According to r2SCAN, the (101) NiTa<sub>4</sub>P surface (P4/mcc, #124) (outermost layer 2 Ta, subsurface NiP) has an outer atoms move out from slab middle (Ta) of -0.20 Å.
At the PET-OMat-S (machine-learned potential) level, beryllium on the boron site in Mg<sub>3</sub>BN<sub>3</sub> (P4/mmm, #123) (site fraction 1/8) shows a substitution energy of 0.7 eV.
According to r2SCAN+rVV10, non-crystalline Ge<sub>6</sub>Te<sub>77</sub>S<sub>17</sub> (remark: a learned potential made the glass) has a density of 5.188 g/cm³, a Young's modulus of 18.279 GPa, a mean coordination of 2.297, a mean bond length of 2.677 Å and a formation energy of 0.062 eV/atom.
According to r2SCAN, Lu<sub>4</sub>Sb<sub>3</sub>Se (Cmmm, #65) has a volume of 27 Å³/atom.
At the r2SCAN+rVV10 with HSE06 band edges level, cubic ZnSe(110)/cubic ZrOS(110) shows a valence offset (film less substrate) of 1.27 eV and a conduction offset (film less substrate) of 0.130 eV.
At the r2SCAN level, a small electron polaron in In<sub>2</sub>C<sub>3</sub>N<sub>6</sub> (R-3c, #167) (remark: no self-trapped carrier was found) shows a trapping energy of 0.00 eV.
According to r2SCAN, Ba<sub>4</sub>HF<sub>24</sub>P<sub>3</sub> (P-1, #2) has a gap slope with pressure of 19.0 meV/GPa, a calculated gap slope with log volume of -0.57 eV, a calculated least direct gap slope with log volume of -0.57 eV and a hydrostatic bulk modulus of 30.3 GPa.
At the r2SCAN level, Cd<sub>2</sub>AgMg (Pmmn, #59) shows a mean Bader basin volume (Mg) of 6.7 Å³, a mean Bader basin volume (Ag) of 24.1 Å³ and a mean Bader basin volume (Cd) of 23.5 Å³.
At the r2SCAN+rVV10 shifted to the HSE06 gap level, CuLaBaTeSe<sub>2</sub> (Cmcm, #63) shows a calculated onset above band gap of 0.58 eV, an onset of direct absorption at 10 per μm of 3.33 eV, a direct absorption at 589 nm of 0.14 per μm and an efficiency of an ideal solar cell 0.5 μm thick by direct absorption of 12.5 %.
At the r2SCAN level, KGeON (Pca2<sub>1</sub>, #29) (at 300 kelvin) shows a lattice thermal conductivity (a) of 4.5 W/(m K), a lattice thermal conductivity (b) of 1.8 W/(m K) and a lattice thermal conductivity (c) of 6.0 W/(m K).
According to r2SCAN, Bi<sub>2</sub>Sr<sub>2</sub>O<sub>5</sub> (P2<sub>1</sub>/c, #14) has a distance to the next valence band of 0.01 eV.
At the r2SCAN+rVV10 level, C12H8CoN8 (P-1) shows an elastic constant (C11) of 23.3 GPa, an elastic constant (C12) of 11.0 GPa, an elastic constant (C13) of 9.4 GPa, an elastic constant (C22) of 30.0 GPa, an elastic constant (C23) of 17.2 GPa and an elastic constant (C33) of 35.4 GPa.
At the r2SCAN level, Ag<sub>2</sub>Mg<sub>7</sub>Ca<sub>3</sub> (R-3m, #166) shows a unscreened plasma energy of free electrons of 4.78 eV, a least unscreened plasma energy over polarisations of 4.52 eV, a lowest plasmon of 9.30 eV, a plasmonic quality −ε1/ε2 at 633 nm of 2.5, a sunlight absorbed by an opaque piece of 19 % and a daylight through a 10 nm film of 47 %.
According to LDA, BaFe2Se4 (I4/m) (+1.5% biaxial strain in the (001) plane) (remark: not the ground state) has a magnetic moment of 0.0 μB/atom.
Experiment gives unstrained Si (Ia-3) a thermal conductivity of 20 W/(m K) (polycrystal, 300 K, measured total). According to r2SCAN, Si (Ia-3) (+2.4% uniaxial strain along [111]) (remark: metallic, and in good metals electrons carry most of the heat; the lattice part leaves out scattering by electrons, so may be too high) has a lowest optical phonon at the zone centre (negative if imaginary) of 174.3 cm⁻¹, a mean lattice thermal conductivity at 300 K of 33.90 W/(m K), a lattice thermal conductivity across the c axis at 300 K of 32.89 W/(m K), a lattice thermal conductivity along the c axis at 300 K of 35.91 W/(m K) and a mean lattice thermal conductivity at 300 K with a single isotope of each element of 35.03 W/(m K).
At the r2SCAN level, IrRuS<sub>4</sub> (P2<sub>1</sub>/c, #14) shows a field gradient Vzz (Ru) of -3.91 ×10²¹ V/m², a field gradient's asymmetry (Ru) of 0.39, a quadrupole coupling size (Ru) of 43.5 MHz and a highest NQR line (Ru) of 12.7 MHz.